| Crystal | Symmetry | System | measured | Method | Mean atomic volume [Å³/atom] |
|---|---|---|---|---|---|
| Gd₂OSeF₂ | No. 176 | - | - | DFT-r2SCAN | 17 |
| Hf₄Ta₈BiSb₂As | No. 25 | non-spin-polarized | - | DFT-r2SCAN | 20 |
| Ba₃GeSe₅ | No. 62 | - | - | r2SCAN+rVV10 | 31 |
| KScSe₂ | No. 127 | - | - | MS1 | 30 |
| inverse spinel magnesium gallium oxide | No. 74 | - | - | r2SCAN+U | 10 |
| Cs3Rb2TlBr6 | C2/m | - | - | r2SCAN+rVV10 | 43 |
| Mg₅FeRh₆ | No. 123 | - | - | DFT-r2SCAN | 14 |
| BaTi₂O₅ (BT2) | No. 62 | uniaxial strain ∥ [010]: +0.8% | unstrained BaTi2O5 (C2): volume = 12.70 Å³/atom (293 K, diffraction) | DFT-PBEsol | 14 |
| URhGa5 | P4/mmm | - | - | DFT-r2SCAN | 18 |
| ZnAl2Se4 | I-42m | - | ZnAl2Se4 (I-4): volume = 23.58 Å³/atom (diffraction) | MS1 | 24 |
| α-PbO2-type SnO2 | Pbcn | - | SnO2 (P42/mnm): volume = 11.92 Å³/atom (diffraction) | rev-vdW-DF2 | 13 |
| La₈FeAg₂ | No. 12 | - | - | DFT-r2SCAN | 33 |
| BaMgAu₂Al₂ | No. 164 | - | - | AM05 | 23 |
| LiMgPdSn-type VFeCoSi | - | - | - | DFT-r2SCAN | 11 |
| YUAsO | No. 129 | - | - | DFT-r2SCAN | 20 |
| HfZrCO | R3m | - | - | DFT-r2SCAN | 12 |
| Cs3TlTe4 | Immm | - | - | r2SCAN+rVV10 | 50 |
| InSe (indium(II) selenide) | No. 59 | - | - | r2SCAN+rVV10 | 27 |
| Fr₂NaLuBr₆ | No. 225 | - | - | r2SCAN+rVV10 | 35 |
| Nb₃Mo₅ | No. 229 | - | - | mBEEF | 16 |
| Cu₂SnTe₃ | No. 44 | - | - | DFT-r2SCAN | 29 |
| SrMg₅Ge₂ | No. 71 | - | - | DFT-r2SCAN | 23 |
| Zr₃Se₅Te | No. 156 | - | - | BEEF-vdW | 29 |
| InNbO3 | R3m | - | - | DFT-PBEsol | 13 |